First-principles data

Within r2SCAN, Fe2P-type Pt$_2$Ge is found to have a volume of 15.5 Å³/atom. La$_2$HgH$_2$ (I4/mmm, no. 139) was studied in r2SCAN, where its net moment equals 0.00 μB/atom. Sn$_2$Ge (Fm-3m, no. 225) was studied in LDA, where its density of states within about 0.2 eV of the Fermi level equals 0.393 states/eV per atom and its mean Fermi velocity equals 9.368 10⁵ m/s. Within r2SCAN, BaTiS$_3$ (P6$_3$mc, no. 186) is found to have an energy of formation of -1.94 eV/atom. LuZn$_2$ (Imma, no. 74) was studied in r2SCAN, where its bulk modulus equals 82 GPa. SbSCl (Pna21) was studied in an independent-particle absorption spectrum (r²SCAN+D4, shifted to HSE06's gap) (remark: by direct transitions alone, 0.38 eV above the indirect gap), where its photon energy at which absorption reaches 1 per μm equals 2.77 eV. A 2D slab of MoTe$_2$ (bilayer, parallel stacking, Te over Te) was studied in LDA, where its binding energy of the two layers equals 0.104 J/m². Within PET-OMat-S (machine-learned potential), TaNbC (P3m1, no. 156) is found to have an energy of formation of -0.57 eV/atom. Within r²SCAN+rVV10, ScAsO4·2H2O (P21/c) is found to have an energy of formation of -1.80 eV/atom. Rh$_3$Ni (P-6m2, no. 187) was studied in r2SCAN, where its volume equals 13.1 Å³/atom. Within LDA, YAg$_2$In (Fm-3m, no. 225) is found to have a volume of 19.6 Å³/atom. In experiments on it, the volume is 20.66 Å³/atom (diffraction). RbCuCdS2 (P3m1) (no spin) was studied in r2SCAN, where its volume equals 23.6 Å³/atom. TiF$_3$ (I4$_1$/a, no. 88) was studied in r²SCAN+U, where its density equals 2.31 g/cm³ and its energy above competing phases equals 23 meV/atom. In experiments on TiF3 (hexagonal, R-3c), the density is 2.98 g/cm³ (298 K). Within r2SCAN, Ba$_2$ZnF$_6$ (I4/mmm, no. 139) is found to have a density of 5.56 g/cm³ and a cohesive energy of 4.87 eV/atom. Within GW (G0W0 from PBE), rock-salt MgO is found to have a calculated band gap of 7.16 eV. Experiment gives it a band gap of 7.8 eV (rock-salt, approximate). Within optB86b-vdW, ordered BiBr$_{0.5}$Cl$_{0.5}$ (C2/m, no. 12) is found to have a net moment of 0.00 μB/atom. Within r²SCAN+SOC, YC2 (P6/mmm) is found to have a resistivity times mean free path, ρλ (in the basal plane) of 5.706 10⁻¹⁶ Ω m² and a resistivity times mean free path, ρλ (along c) of 8.023 10⁻¹⁶ Ω m². AlTiTaO$_6$ (Cm, no. 8) was studied in r2SCAN, where its density equals 5.91 g/cm³, its energy above competing phases equals 104 meV/atom and its cohesive energy equals 6.82 eV/atom. Within r2SCAN, beta-Er$_2$Si$_2$O$_7$ is found to have a density of 5.97 g/cm³ and an energy above competing phases of -25 meV/atom. In experiments on Er2Si2O7 (C2/m), the density is 5.78 g/cm³ (type C (monoclinic), powder, 293 K, pycnometer). CaZnNF (P4/nmm) was studied in r2SCAN, where its energy of formation equals -1.76 eV/atom. HfSiC$_2$ (P3m1, no. 156) (+3% [1-100] uniaxial strain) was studied in PBE (remark: doubtful), where its hole mass (harmonic mean over directions) equals 0.988 m_e. B2 CoAl (+0.8% (001) biaxial strain) was studied in PBEsol, where its volume equals 11.4 Å³/atom. RuAl2 (Fddd) was studied in PBEsol, where its bulk modulus equals 180 GPa. Within rev-vdW-DF2, a 2D slab of Bi$_2$SeTe$_2$ (bilayer, parallel stacking, Te over Te) is found to have a lattice constant a of 4.325 Å, a mean distance to the nearest neighbour of 3.039 Å, a height between the outermost atoms of 17.48 Å and a spacing of the two layers' centres of 10.04 Å. Within optB86b-vdW, Ta$_2$CSe$_2$ (R-3m, no. 166) is found to have a net moment of 0.00 μB/atom. EuO(OH) (Pmn2$_1$, no. 31) was studied in r²SCAN+rVV10, where its net moment equals 1.50 μB/atom. Within r2SCAN, LiSrP (P6$_3$/mmc, no. 194) is found to have a density of 3.13 g/cm³, an energy above competing phases of -69 meV/atom and a cohesive energy of 3.41 eV/atom. Within r2SCAN, MgGeN$_2$ (R-3m, no. 166) is found to have a mean electron mass of 0.40 m_e. Within r2SCAN, TcO3 (Pm-3m) is found to have an energy of formation of -1.45 eV/atom. Rb2C2O4(CO3) (P21) was studied in r2SCAN, where its density equals 2.59 g/cm³, its energy above competing phases equals 58 meV/atom and its cohesive energy equals 5.25 eV/atom. Within PBE, NpCuPO (P4/nmm) is found to have a density of 9.88 g/cm³, an energy above competing phases of -33 meV/atom, a cohesive energy of 5.35 eV/atom and a states at Fermi level of 1.33 per eV per atom. A 2D slab of HfSn$_2$Se$_6$ (C2/m, no. 12) (2 layers thick) was studied in PBE+D3(BJ), where its cleavage energy equals 0.38 J/m2.